DFT results

At the SevenNet-l3i5 (machine-learned potential) level, K<sub>3</sub>TeO<sub>3</sub>F<sub>3</sub> in R3, #146 shows a lowest zone-center optical phonon frequency (negative if imaginary) of 60.96 cm⁻¹.
At the r²SCAN level, Fe<sub>2</sub>RhPd<sub>2</sub>Pt in Pmc2<sub>1</sub>, #26 shows a mean Bader effective charge Q<sub>B</sub> of Fe of 0.84 e, a mean Bader effective charge Q<sub>B</sub> of Rh of -0.25 e, a mean Bader effective charge Q<sub>B</sub> of Pd of -0.34 e and a mean Bader effective charge Q<sub>B</sub> of Pt of -0.75 e.
At the PBEsol+DMFT level, L12 Ni<sub>3</sub>In (-2.4% axial strain in the [001] direction) shows a largest long-lived d-shell local moment in the paramagnetic state of 0.221 μ_B, a max. instantaneous d moment of 1.005 μ_B and a mass enhancement m*/m of 1.895.
At the r2SCAN+rVV10 level, W<sub>3</sub>MoS<sub>8</sub> in P-6m2, #187 (600 K) shows a κ-weighted median phonon group velocity for transport along the most conductive direction of 2.6 km/s and a median lifetime of heat-carrying phonons along the direction of highest thermal conductivity of 38 ps.
At the r²SCAN level, HfCoPtZn in F-43m, #216 shows a small-sphere absorption in water over the 400–700 nm range of 14 μm²/μm³ and a small-sphere absorption in water over the 700–1350 nm range of 5.6 μm²/μm³.
At the r²SCAN level, B substituting for Ga (site 4 of 4) in Ga4Al3N7 in Cm (1 in 8) shows a calculated largest energy gap near the Fermi level of 3.348 eV and a calculated energy gap between occupied and unoccupied states of 3.348 eV.
According to r2SCAN with spin–orbit coupling, VCrRuGa in F-43m, #216 has an orbital moment of V for a-axis magnetisation of -0.010 μ_B, an orbital moment of Cr for a-axis magnetisation of 0.005 μ_B and an orbital moment of Ru for a-axis magnetisation of 0.016 μ_B.
Measurements on CuHgSCl (orthorhombic) find a band gap of 1.52 eV (298 K). According to r2SCAN+rVV10, CuHgSCl in Pmma has a calculated bandgap of 1.01 eV.
According to r²SCAN, Gd<sub>4</sub>UN<sub>5</sub> in I4/m, #87 has a calculated band gap including spin-orbit coupling of 0.00 eV.
According to r2SCAN+rVV10, Cs<sub>4</sub>OCl<sub>2</sub> in C2/m, #12 has an electron effective mass m<sub>n</sub>* (density of states) of 0.44 m₀, a 300 K effective density of conduction-band states N<sub>C</sub> of 7.3e+18 cm⁻³, a spacing of the two lowest CBs of 0.62 eV, a valence-band hole effective mass of 4.7 m₀, a hole DOS effective mass of 10 m₀ and a valence-band effective DOS at 300 K of 8.4e+20 cm⁻³.
According to r²SCAN, La<sub>4</sub>CoRu in P2<sub>1</sub>/c, #14 has an elastic stiffness C46 of -2.0 GPa.
At the r²SCAN level, the NiGe(10-10) surface in P6<sub>3</sub>/mmc, #194 (Ge termination above 2 Ni) shows a work function of 4.62 eV.
At the r2SCAN, harmonic level, TiNi<sub>4</sub>H in Cmmm, #65 shows a lowest Γ-point optical phonon frequency (r2SCAN, negative if imaginary) of 45 cm⁻¹, a frequency of the top phonon branch at Γ at the r2SCAN level, ignoring LO-TO splitting of 882 cm⁻¹, a lowest r2SCAN phonon frequency at zone-boundary points q = G/2 (negative if imaginary) of 22 cm⁻¹, a largest imaginary phonon frequency (r2SCAN, given as negative, 0 if none) of 0 cm⁻¹, a highest frequency in the r²SCAN phonon dispersion of 989 cm⁻¹ and a centre of gravity of the r²SCAN vibrational density of states of 294 cm⁻¹.
At the r²SCAN level, La<sub>6</sub>CoPdPt<sub>2</sub> in R3, #146 shows an abs(C<sub>Q</sub>) for Pd of 105 MHz and a Pd NQR frequency ν<sub>NQR</sub> (highest line) of 31.4 MHz.
According to r2SCAN+rVV10, amorphous Al30Mg28Si27Zr15 oxynitride with 50% N (remark: a learned potential made the glass) has a gravimetric density of 3.408 g/cm3, a Young's modulus of 149.729 GPa, a cation coordination number (mean) of 4.467, an average bond length of 1.941 Å and an energy of formation of -2.180 eV per atom.
According to PET-OMAD-S (machine-learned potential), Li<sub>2</sub>PbSe<sub>2</sub> in P-3m1, #164 has an elastic constant C<sub>44</sub> of 26.79 GPa, a VRH Poisson's ratio of 0.264, a longitudinal wave speed c<sub>L</sub> in a polycrystal of 3.448 km/s, a v<sub>t</sub> (polycrystal) of 1.953 km/s and a Debye characteristic temperature from elastic data of 229.6 K.
According to r²SCAN, La<sub>4</sub>Pt<sub>3</sub>Te in P6<sub>3</sub>/mmc, #194 has a D(E<sub>F</sub>) with spin-orbit interaction of 0.18 per eV per atom.
According to r²SCAN, Sn<sub>Si</sub> in amorphous O<sub>45.45</sub>Hf<sub>18.18</sub>Si<sub>18.18</sub>N<sub>18.18</sub> (site-averaged, E<sub>F</sub> at VBM, referenced to α-Sn (grey) and elemental Si) (remark: the same calculation in HSE06 failed its lab check in oxides; a learned potential made the glass) has a formation energy in charge state +1 of 3.97 eV, a formation energy in charge state 0 of 4.15 eV, a formation energy in charge state -1 of 6.63 eV and a formation energy in charge state -2 of 8.21 eV.
According to r²SCAN, Cu<sub>6</sub>CoGeS<sub>8</sub> in F-43m, #216 has an average Bader volume of Cu of 13.0 Å3, an average Bader volume of Co of 11.8 Å3, an average Bader volume of Ge of 13.0 Å3 and an average Bader volume of S of 22.3 Å3.
At the HSE level, LiCaSb in Pnma shows a calculated minimum direct band gap of 1.17 eV.
According to a fit to the RPA's screening (on r2SCAN's bands), KTl2LaS3 in P21/m has an inverse screening length of 1.16 Å⁻¹.
According to r²SCAN, Eu<sub>5</sub>Ge<sub>3</sub> in I4/mcm, #140 has a plasma frequency of 1.20 eV, a Fermi-surface rms average of v<sub>F</sub> of 1.30 ×10⁵ m/s, a ρ<sub>0</sub> × λ of 57.1 ×10⁻¹⁶ Ω m², a lowest Drude plasma frequency of 0.73 eV, a maximum plasma energy ħω_p of 1.38 eV and a resistivity–mean free path product along the best axis of 45.8 ×10⁻¹⁶ Ω m².
According to MACE-MPA-0 (machine-learned potential), Mg<sub>3</sub>Zn<sub>2</sub>O<sub>5</sub> in C2/m, #12 has a Voigt–Reuss–Hill shear modulus of 88.35 GPa, an E<sub>Hill</sub> of 223.6 GPa, a VRH Poisson's ratio of 0.266, a longitudinal wave speed c<sub>L</sub> in a polycrystal of 7.613 km/s, a v<sub>t</sub> (polycrystal) of 4.301 km/s and a Debye characteristic temperature from elastic data of 664.1 K.
In the lab, La4FeSb2Se10 (Pbcm) shows a volume of 25.19 Å³/atom (293 K, diffraction). At the r²SCAN level, La<sub>4</sub>FeSb<sub>2</sub>Se<sub>10</sub> in Pbcm, #57 shows a volume per atom of 25.7 A^3/atom.
According to r2SCAN+U+rVV10, Fe(AsF3)2(AsF6)2 in P21/c has an elastic stiffness C46 of 0.4 GPa.
At the DFT-LDA level, RbBa2SbO in P4/mmm shows a volume per atom of 29.8 A^3/atom.
According to r²SCAN, the CaIr<sub>2</sub>O<sub>6</sub>(0001) surface in P-31m, #162 (a half layer of Ca termination above 3 O) has an E − E<sub>VBM</sub> of occupied surface states of 0.28 eV and an isotropic part of the surface stress tensor (positive for tension) of -2.7 N/m.
According to r2SCAN with HSE06 band edges, P<sub>S</sub> in hexagonal Ga<sub>2</sub>S<sub>3</sub> (6a site (0.0, 0.35, 0.87), most favorable growth conditions for the defect) has a formation energy (E<sub>F</sub> = E<sub>g</sub>/2) of 0.72 eV.
At the r²SCAN level, BaPdAuGa<sub>2</sub> in P4/nmm, #129 shows an interband ε<sub>2</sub> at 3 eV of 6.3 and an interband ε<sub>2</sub> at 5 eV of 6.8.
At the PET-OMAD-S (machine-learned potential) level, LaPtSi<sub>2</sub> in R-3m, #166 (remark: without LO-TO splitting) shows a highest optical phonon frequency at Γ of 321 cm⁻¹.
At the vdW-DF3-opt1 level, Be<sub>3</sub>ZnSe<sub>4</sub> in P-43m, #215 shows a lowest zone-center optical phonon frequency (negative if imaginary) of 99.91 cm⁻¹.
According to r2SCAN+rVV10 and r2SCAN, chalcopyrite LiInTe2 in I-42d has a highest longitudinal piezoelectric constant e of 0.08 C m⁻², a maximum longitudinal piezoelectric strain constant of 2.4 pC/N, a highest shear-mode piezoelectric charge coefficient of 4.7 pC/N, a magnitude of the hydrostatic piezoelectric coefficient d<sub>h</sub> of 0.0 pC/N, a maximum longitudinal piezoelectric voltage coefficient of 29.4 mV m/N and a square of the maximum thickness-mode electromechanical coupling factor of 0.1 %.